Computed values

Task: estimate the PBEsol+DMFT at 600 K with a fixed double counting, paramagnetic result for C15 CaNi$_{2}$ (double counting: fixed, kelvin: 600).
Answer: paramagnetic DMFT band gap 0.0 eV, DMFT mass enhancement 1.5, electronic specific heat coefficient γ per formula unit from dynamical mean-field theory 10.8 mJ/(mol K²), largest long-lived local moment along one axis in paramagnetic DMFT 0.1 μ_B and maximum DMFT instantaneous local moment √⟨m_z²⟩ 0.95 μ_B
Experiment gives CaNi2 (Fd-3m) a band gap of 0 eV (a metal, no gap) and a Sommerfeld coefficient of 18 mJ/(mol K²) (by relaxation calorimetry, on a single crystal).